smithsonite (ZnCO₃), external pressure of 10 GPa | GGA-PBEsol | minimum optical phonon frequency ω_min at the Γ point (imaginary modes negative): 143.9 cm^-1 | mean coefficient of linear thermal expansion at room temperature: 6.990 ×10⁻⁶ K⁻¹ | average Grüneisen parameter at room temperature: 1.238 | heat capacity at constant pressure (300 K): 77.05 J/(mol K) | entropy at 298.15 K: 73.95 J/(mol K) [measured: ZnCO3 (R-3c) at ambient pressure: heat capacity 80.5 J/(mol K) (298.15 K), standard entropy 82.4 J/(mol K) (298.15 K); ZnCO3 (calcite type, R-3c) at ambient pressure: linear thermal expansion coefficient 9.07 10⁻⁶/K (in the basal plane, 298 K)]
Heusler LiPd₂Ge (Fm3̄m) | DFT-LDA | minimum optical phonon frequency ω_min at the Γ point (imaginary modes negative): 132.9 cm^-1 | mean coefficient of linear thermal expansion at room temperature: 14.38 ×10⁻⁶ K⁻¹ | average Grüneisen parameter at room temperature: 2.316 | heat capacity at constant pressure (300 K): 94.44 J/(mol K) | entropy at 298.15 K: 130.96 J/(mol K)
xenotime-type LuPO₄ | PET-OMAD-S (machine-learned potential) | minimum optical phonon frequency ω_min at the Γ point (imaginary modes negative): 95.70 cm^-1 | mean coefficient of linear thermal expansion at room temperature: -0.679 ×10⁻⁶ K⁻¹ | basal-plane linear expansion coefficient α⊥ at room temperature: 0.201 ×10⁻⁶ K⁻¹ | c-axis coefficient of thermal expansion (CTE) at room temperature: -2.439 ×10⁻⁶ K⁻¹ | average Grüneisen parameter at room temperature: -0.090 | heat capacity at constant pressure (300 K): 103.98 J/(mol K) [measured: linear thermal expansion coefficient 6.2 10⁻⁶/K (zircon, 293 to 1273 K, dilatometer), linear thermal expansion coefficient 6 10⁻⁶/K (in the basal plane, 298 to 1273 K, high-temperature powder XRD), linear thermal expansion coefficient 7.2 10⁻⁶/K (along c, 298 to 1273 K, high-temperature powder XRD), heat capacity 99.72 J/(mol K) (298.15 K, fit to adiabatic and drop calorimetry)]
Co2HfSi2 (I4/mmm) | GGA-PBEsol | minimum optical phonon frequency ω_min at the Γ point (imaginary modes negative): 142.8 cm^-1 | mean coefficient of linear thermal expansion at room temperature: 7.604 ×10⁻⁶ K⁻¹ | average Grüneisen parameter at room temperature: 1.710 | heat capacity at constant pressure (300 K): 108.85 J/(mol K) | entropy at 298.15 K: 122.00 J/(mol K)
YAg₂ (I4/mmm) | PET-OMAD-S (machine-learned potential) | minimum optical phonon frequency ω_min at the Γ point (imaginary modes negative): 109.6 cm^-1 | mean coefficient of linear thermal expansion at room temperature: 14.77 ×10⁻⁶ K⁻¹ | basal-plane linear expansion coefficient α⊥ at room temperature: 13.68 ×10⁻⁶ K⁻¹ | c-axis coefficient of thermal expansion (CTE) at room temperature: 16.95 ×10⁻⁶ K⁻¹ | average Grüneisen parameter at room temperature: 1.866 | heat capacity at constant pressure (300 K): 74.67 J/(mol K)
FeB-type TiSi (Pnma) | GGA-PBEsol | minimum optical phonon frequency ω_min at the Γ point (imaginary modes negative): 170.4 cm^-1 | mean coefficient of linear thermal expansion at room temperature: 7.671 ×10⁻⁶ K⁻¹ | average Grüneisen parameter at room temperature: 1.474 | heat capacity at constant pressure (300 K): 42.72 J/(mol K) | entropy at 298.15 K: 39.80 J/(mol K) [measured: linear thermal expansion coefficient 8.82 10⁻⁶/K (orthorhombic), heat capacity 45.4 J/(mol K) (298 K), standard entropy 49 J/(mol K) (orthorhombic, 298 K)]
Ga₄NAs₃ (P4̄3m) | PET-OMAD-S (machine-learned potential) | minimum optical phonon frequency ω_min at the Γ point (imaginary modes negative): 85.87 cm^-1 | mean coefficient of linear thermal expansion at room temperature: 5.250 ×10⁻⁶ K⁻¹ | average Grüneisen parameter at room temperature: 0.670 | heat capacity at constant pressure (300 K): 180.48 J/(mol K) | entropy at 298.15 K: 240.40 J/(mol K)
TaAs2 (C2/m) | GGA-PBEsol | minimum optical phonon frequency ω_min at the Γ point (imaginary modes negative): 123.9 cm^-1 | mean coefficient of linear thermal expansion at room temperature: 6.635 ×10⁻⁶ K⁻¹ | average Grüneisen parameter at room temperature: 1.324 | heat capacity at constant pressure (300 K): 70.50 J/(mol K) | entropy at 298.15 K: 91.29 J/(mol K)
CaWO₄ (I4₁/amd) | GGA-PBEsol | minimum optical phonon frequency ω_min at the Γ point (imaginary modes negative): 68.21 cm^-1 | mean coefficient of linear thermal expansion at room temperature: 7.698 ×10⁻⁶ K⁻¹ | average Grüneisen parameter at room temperature: 0.858 | heat capacity at constant pressure (300 K): 115.62 J/(mol K) | entropy at 298.15 K: 143.16 J/(mol K) [measured: CaWO4 (I41/a): heat capacity 114.1 J/(mol K) (single crystal, 298.15 K, adiabatic calorimetry), standard entropy 126.4 J/(mol K) (298.15 K, evaluated compilation); CaWO4 (scheelite, I41/a): linear thermal expansion coefficient 14.1 10⁻⁶/K (polycrystal, 298 to 1123 K, dilatometry); CaWO4 (tetragonal, I41/a): Grüneisen parameter 1.248 (293 K, Hill average of single-crystal elastic constants)]
SiC (P3m1) | PET-OMAD-S (machine-learned potential) | minimum optical phonon frequency ω_min at the Γ point (imaginary modes negative): 157.8 cm^-1 | mean coefficient of linear thermal expansion at room temperature: 2.241 ×10⁻⁶ K⁻¹ | basal-plane linear expansion coefficient α⊥ at room temperature: 1.987 ×10⁻⁶ K⁻¹ | c-axis coefficient of thermal expansion (CTE) at room temperature: 2.749 ×10⁻⁶ K⁻¹ | average Grüneisen parameter at room temperature: 0.617 | heat capacity at constant pressure (300 K): 28.18 J/(mol K) [measured: SiC (6H, P63mc): linear thermal expansion coefficient 4.5 10⁻⁶/K (in the basal plane, 300 to 1350 K); SiC (phase not stated): linear thermal expansion coefficient 4.7 10⁻⁶/K (average), Grüneisen parameter 0.76 (300 K), heat capacity 28.4 J/(mol K) (298 K); SiC (α, hexagonal, P63mc): linear thermal expansion coefficient 4.8 10⁻⁶/K (single crystal, along c, 293 to 1073 K)]
Heusler ZrNi₂In (Fm3̄m) | PET-OMAD-S (machine-learned potential) | minimum optical phonon frequency ω_min at the Γ point (imaginary modes negative): 109.4 cm^-1 | mean coefficient of linear thermal expansion at room temperature: 13.53 ×10⁻⁶ K⁻¹ | average Grüneisen parameter at room temperature: 2.223 | heat capacity at constant pressure (300 K): 98.28 J/(mol K) | entropy at 298.15 K: 147.72 J/(mol K)
B20 PtAl (P2₁3) | GGA-PBEsol | minimum optical phonon frequency ω_min at the Γ point (imaginary modes negative): 98.95 cm^-1 | mean coefficient of linear thermal expansion at room temperature: 9.242 ×10⁻⁶ K⁻¹ | average Grüneisen parameter at room temperature: 2.153 | heat capacity at constant pressure (300 K): 46.42 J/(mol K) | entropy at 298.15 K: 61.90 J/(mol K)
L12 ScIn₃ | PET-OMAD-S (machine-learned potential) | minimum optical phonon frequency ω_min at the Γ point (imaginary modes negative): 89.96 cm^-1 | mean coefficient of linear thermal expansion at room temperature: 14.90 ×10⁻⁶ K⁻¹ | average Grüneisen parameter at room temperature: 1.536 | heat capacity at constant pressure (300 K): 99.00 J/(mol K) | entropy at 298.15 K: 167.44 J/(mol K)
RuNiAl₂ (Fm3̄m) | PET-OMAD-S (machine-learned potential) | minimum optical phonon frequency ω_min at the Γ point (imaginary modes negative): 214.8 cm^-1 | mean coefficient of linear thermal expansion at room temperature: 9.622 ×10⁻⁶ K⁻¹ | average Grüneisen parameter at room temperature: 1.800 | heat capacity at constant pressure (300 K): 89.28 J/(mol K) | entropy at 298.15 K: 95.08 J/(mol K)
rutile-type RuO₂ | PET-OMAD-S (machine-learned potential) | minimum optical phonon frequency ω_min at the Γ point (imaginary modes negative): 155.7 cm^-1 | mean coefficient of linear thermal expansion at room temperature: 2.906 ×10⁻⁶ K⁻¹ | average Grüneisen parameter at room temperature: 0.775 | heat capacity at constant pressure (300 K): 53.97 J/(mol K) | entropy at 298.15 K: 47.07 J/(mol K) [measured: linear thermal expansion coefficient 3.6 10⁻⁶/K (polycrystal, 293 K), heat capacity 56.52 J/(mol K) (298 K)]
wurtzite ZnO (P63mc) | PET-OMAD-S (machine-learned potential) | minimum optical phonon frequency ω_min at the Γ point (imaginary modes negative): 86.12 cm^-1 | mean coefficient of linear thermal expansion at room temperature: 4.117 ×10⁻⁶ K⁻¹ | average Grüneisen parameter at room temperature: 0.618 | heat capacity at constant pressure (300 K): 40.56 J/(mol K) | entropy at 298.15 K: 45.86 J/(mol K) [measured: linear thermal expansion coefficient 3 10⁻⁶/K (ceramic, 298 K, 0.5% porosity), Grüneisen parameter 0.81, heat capacity 40.25 J/(mol K) (zincite, 298 K), standard entropy 10.4 cal/(mol K) (298 K, heat capacity integration)]
cubic SrF2 (Fm-3m) | GGA-PBEsol | minimum optical phonon frequency ω_min at the Γ point (imaginary modes negative): 216.6 cm^-1 | mean coefficient of linear thermal expansion at room temperature: 17.83 ×10⁻⁶ K⁻¹ | average Grüneisen parameter at room temperature: 1.683 | heat capacity at constant pressure (300 K): 69.78 J/(mol K) | entropy at 298.15 K: 82.05 J/(mol K) [measured: linear thermal expansion coefficient 18.4 10⁻⁶/K (fluorite, 300 K), Grüneisen parameter 1.62 (fluorite, thermal expansion data), heat capacity 69.9 J/(mol K) (polycrystal, cast), standard entropy 82.13 J/(mol K) (298 K)]
AlB2-type ScB₂ (P6/mmm) | GGA-PBEsol | minimum optical phonon frequency ω_min at the Γ point (imaginary modes negative): 427.7 cm^-1 | mean coefficient of linear thermal expansion at room temperature: 5.652 ×10⁻⁶ K⁻¹ | basal-plane linear expansion coefficient α⊥ at room temperature: 4.309 ×10⁻⁶ K⁻¹ | c-axis coefficient of thermal expansion (CTE) at room temperature: 8.339 ×10⁻⁶ K⁻¹ | average Grüneisen parameter at room temperature: 1.235 | heat capacity at constant pressure (300 K): 48.84 J/(mol K) [measured: linear thermal expansion coefficient 7.1 10⁻⁶/K (293 to 873 K, average over directions), linear thermal expansion coefficient 7.6 10⁻⁶/K (AlB2 type, along c, 293 to 873 K, X-ray diffraction)]
NbP (P-6m2) | GGA-PBEsol | minimum optical phonon frequency ω_min at the Γ point (imaginary modes negative): 345.2 cm^-1 | mean coefficient of linear thermal expansion at room temperature: 5.231 ×10⁻⁶ K⁻¹ | average Grüneisen parameter at room temperature: 1.329 | heat capacity at constant pressure (300 K): 43.32 J/(mol K) | entropy at 298.15 K: 42.82 J/(mol K)
NiRhAl2 (P4/mmm) | GGA-PBEsol | minimum optical phonon frequency ω_min at the Γ point (imaginary modes negative): 154.4 cm^-1 | mean coefficient of linear thermal expansion at room temperature: 10.34 ×10⁻⁶ K⁻¹ | average Grüneisen parameter at room temperature: 1.969 | heat capacity at constant pressure (300 K): 91.84 J/(mol K) | entropy at 298.15 K: 103.24 J/(mol K)
KScO₂ (R3̄m) | PET-OMAD-S (machine-learned potential) | minimum optical phonon frequency ω_min at the Γ point (imaginary modes negative): 122.7 cm^-1 | mean coefficient of linear thermal expansion at room temperature: 13.09 ×10⁻⁶ K⁻¹ | basal-plane linear expansion coefficient α⊥ at room temperature: 12.32 ×10⁻⁶ K⁻¹ | c-axis coefficient of thermal expansion (CTE) at room temperature: 14.62 ×10⁻⁶ K⁻¹ | average Grüneisen parameter at room temperature: 1.552 | heat capacity at constant pressure (300 K): 84.52 J/(mol K)
ScPd2Ga (Fm-3m) | PET-OMAD-S (machine-learned potential) | minimum optical phonon frequency ω_min at the Γ point (imaginary modes negative): 94.55 cm^-1 | mean coefficient of linear thermal expansion at room temperature: 16.30 ×10⁻⁶ K⁻¹ | average Grüneisen parameter at room temperature: 2.576 | heat capacity at constant pressure (300 K): 99.20 J/(mol K) | entropy at 298.15 K: 156.40 J/(mol K)
delta′-LiAl₃ | GGA-PBEsol | minimum optical phonon frequency ω_min at the Γ point (imaginary modes negative): 214.3 cm^-1 | mean coefficient of linear thermal expansion at room temperature: 18.25 ×10⁻⁶ K⁻¹ | average Grüneisen parameter at room temperature: 1.579 | heat capacity at constant pressure (300 K): 91.96 J/(mol K) | entropy at 298.15 K: 97.72 J/(mol K)
PdZnF₆ (R3̄) | GGA-PBEsol | minimum optical phonon frequency ω_min at the Γ point (imaginary modes negative): 136.0 cm^-1 | average Grüneisen parameter at room temperature: 0.706 | heat capacity at constant pressure (300 K): 166.64 J/(mol K) | entropy at 298.15 K: 186.64 J/(mol K)